Computed values

Calculations on Ba1 Sr1 Te2 (R-3m) with r2SCAN+rVV10 yield a single-crystal elastic constant C11 of 60.0 GPa, a single-crystal elastic constant C12 of 17.7 GPa, a single-crystal elastic constant C13 of 25.3 GPa, a single-crystal elastic constant C33 of 53.3 GPa, a single-crystal elastic constant C44 of 29.2 GPa and a single-crystal elastic constant C14 of 10.8 GPa.
Calculations on Cd1 Cs1 Pu1 Te3 (Cmcm) with r2SCAN+rVV10 yield an energy above the hull (EAH) of 0.0 meV atom⁻¹, a cohesive energy per atom of 3.41 eV atom⁻¹, a crystal density of 6.37 g/cm3 and a formation energy with SOC of -1.167 eV atom⁻¹.
Calculations on Br12 Co1 Ni5 (C2/m) with r2SCAN+U+rVV10 yield a ΘCW of 31 K.
With HSE06, we obtain for Be1 Hg2 Se5 Zn2 (I-4m2) (+2.4% uniaxial strain along [100]) a lowest Γ-point phonon frequency excluding acoustic modes (imaginary reported as negative) of 27.18 cm-1.
Calculations on MnGa2O4 (I-4) (at 600 K) with r2SCAN+U yield a 50% thermal conductivity accumulation frequency at 100 nm grain size of 74 cm-1 and a 90% thermal conductivity accumulation frequency at 100 nm grain size of 166 cm-1.
Calculations on N migration by the vacancy mechanism in zeta-Mn2N (Pbcn) (path: the easiest) with r2SCAN on a learned potential's paths yield a diffusion energy barrier of 1.43 eV.
Calculations on an Al₂O₃(100) [C2/m]/BaTiO₃(11-20) [R3m] stack with r2SCAN+rVV10 with HSE06 band edges yield a valence band offset (Al₂O₃ relative to BaTiO₃) of 0.57 eV and a conduction band offset (Al₂O₃ relative to BaTiO₃) of 3.54 eV.
With r2SCAN, we obtain for NiAg2Cu2Ir2 (P1) (P1 order with 68% unlike pairs) a formation enthalpy of 0.33 eV atom⁻¹.
With r2SCAN, we obtain for V5MnRu2 (I4/mmm) a mean-field transition temperature TMF of 781 K, a ΘCW of -1560 K and a spin wave (SW) bandwidth WSW of 608 meV.
Calculations on La4 Pt3 (R-3c) with r2SCAN yield a Drude plasma energy ħΩ_p of 1.93 eV, a vF,rms of 2.25 ×10⁵ m/s, a ρλ of 33.4 ×10⁻¹⁶ Ω m², a minimum plasma energy ħω_p of 1.88 eV, a highest plasma frequency ωp in any direction of 2.03 eV and a resistivity–mean free path product along the best axis of 30.9 ×10⁻¹⁶ Ω m².
With r2SCAN+rVV10, we obtain for Ge1 Sb2 Te4 (Pbam) an rms displacement of Ge along the a axis at 298 K of 0.138 Å, a Ge rms displacement from equilibrium along b, ⟨u_b²⟩^(1/2), at 298 K of 0.148 Å, a Ge c-axis RMS displacement at 298 K of 0.138 Å, an rms displacement of Sb along the a axis at 298 K of 0.161 Å, a Sb rms displacement from equilibrium along b, ⟨u_b²⟩^(1/2), at 298 K of 0.169 Å and a Sb c-axis RMS displacement at 298 K of 0.142 Å.
With r2SCAN+rVV10, we obtain for Pt2 S6 V1 (P-1) (remark: may be too low, without LO-TO splitting) a frequency of the highest phonon mode of 409 cm-1.
With r2SCAN with HSE06 band edges, we obtain for an Ag₃In/SiGe(001) stack (remark: this method failed its lab check) an electron Schottky barrier of 0.80 eV and a hole Schottky barrier of 0.23 eV.
With r2SCAN, we obtain for n = 3 Ruddlesden–Popper Sr₄Ti₃O₁₀ (+1.6% biaxial strain in the (110) plane, other dimensions held) a lowest Γ-point phonon frequency excluding acoustic modes (imaginary reported as negative) of -116.0 cm-1, a one-third of the trace of the high-frequency dielectric tensor of 5.101 and a long-wavelength refractive index n∞ averaged over polarisation directions of 2.259. Measurements on unstrained Sr4Ti3O10 (I4/mmm) find an electronic permittivity of 4.7 (powder, infrared reflectivity fit).
Calculations on Al1 Cu1 Pd1 Zr1 (F-43m) with mBEEF yield an average volume per atom of 15.6 Å^3/atom.
Calculations on Au1 Mg8 Sn2 (Immm) with r2SCAN yield an ε1 at 633 nm of -14 and an ε2 at 633 nm of 48.
With r2SCAN, we obtain for PuH₂CP₂O₆ (C2/m) a magnetization of 0.33 T.
With r2SCAN, we obtain for the 189Os Mössbauer effect in Ag1 Ba2 O6 Os1 (I4/m) a δ(Os) relative to the ¹⁸⁹Ir source of -1.75 mm/s.
Calculations on chalcopyrite CdSnAs₂ (I-42d) with vdW-DF3-opt2 yield a unit-cell parameter a of 6.157 Å and a c lattice constant of 12.084 Å. Measurements on it find a = 6.092 Å (chalcopyrite, X-ray diffraction).
With r2SCAN, we obtain for O6 Sr1 Ta2 (P-31m) a number of 5d electrons per tantalum atom in filled states of 2.3, a centroid of the occupied Ta 5d PDOS (E_VBM = 0) of -3.35 eV, a number of 2p electrons per oxygen atom in filled states of 4.9 and a centroid of the occupied O 2p PDOS (E_VBM = 0) of -1.83 eV.
Calculations on C2 Hf4 Sn1 Zn1 (P-6m2) with r2SCAN yield an average volume per atom of 16.8 Å^3/atom.
Calculations on Ga2 Pt4 Sc1 Zr1 (P-6m2) with r2SCAN yield an average imaginary part of the interband relative permittivity (800–2500 nm) of 26.
Calculations on Ca1 O4 W1 (P2/c) with r2SCAN yield a formation enthalpy of -2.84 eV atom⁻¹. When Ca1 O4 W1 (I41/a) is measured, the formation enthalpy is -387 kcal/mol (298 K).
Calculations on Co3 H2 O10 Ra1 V2 (R-3m) with r2SCAN+U yield a magnetization of 0.16 T.